1. Ru-Ag-Sn compound RuAgSn4 in I422, no. 97: r²SCAN+rVV10 average volume per atom 20.6 Å3/atom
2. LuHBr2 in P63/mmc: r²SCAN+D3(BJ) average volume per atom 21.0 Å3/atom
3. Ti-Rh-Sn compound Ti4Rh15Sn in P4/mmm, no. 123: r2SCAN meta-GGA average volume per atom 14.2 Å3/atom
4. FeCo2Ir2ZnGa2 in Fmm2: r2SCAN meta-GGA average volume per atom 12.7 Å3/atom
5. Cd2Hg4SeS5 in P1, no. 1: DFT (PBEsol) average volume per atom 25.8 Å3/atom
6. Pu-Mg compound PuMg2 in Fd-3m, no. 227: PET-OMat-S (machine-learned potential) average volume per atom 25.4 Å3/atom
7. Pb2LaNbO6 in C2/m: vdW-DF2 average volume per atom 16.6 Å3/atom
8. HgBe4SeTe4 in Cm, no. 8, under an applied pressure of 4.5 GPa: DFT (PBEsol) average volume per atom 21.5 Å3/atom
9. NaHgBF4 in C2/m: r2SCAN meta-GGA average volume per atom 15.7 Å3/atom
10. Dy-Rh-Zn compound DyRh2Zn20 in Fd-3m, no. 227: r2SCAN meta-GGA average volume per atom 15.0 Å3/atom
11. V4AlC2P in P-6m2, no. 187: r2SCAN meta-GGA average volume per atom 11.5 Å3/atom
12. Rb4U5O16Cl2 in P2_1/c, no. 14: r2SCAN meta-GGA average volume per atom 19.0 Å3/atom [measured: volume = 18.68 Å³/atom (296 K, diffraction)]
13. Ge0.5In0.5Te in Fm-3m, no. 225, random-alloy phase: r²SCAN+rVV10 average volume per atom 28.1 Å3/atom
14. Fe-Co-Zn compound FeCo2Zn in P4/mmm, no. 123: r2SCAN meta-GGA average volume per atom 11.6 Å3/atom
15. PbSnSSe in P2/m, +0.8% biaxial strain in the (010) plane: HSE06 hybrid DFT average volume per atom 27.4 Å3/atom
16. Mg3Cd5S8 in R3m: DFT (PBEsol) average volume per atom 23.9 Å3/atom